DFT results

crystal	symmetry	observed	functional	volume per atom [Å³/atom]
LiNb3O8	P21/c	volume = 11.39 Å³/atom (diffraction)	DFT-HSE06	11.4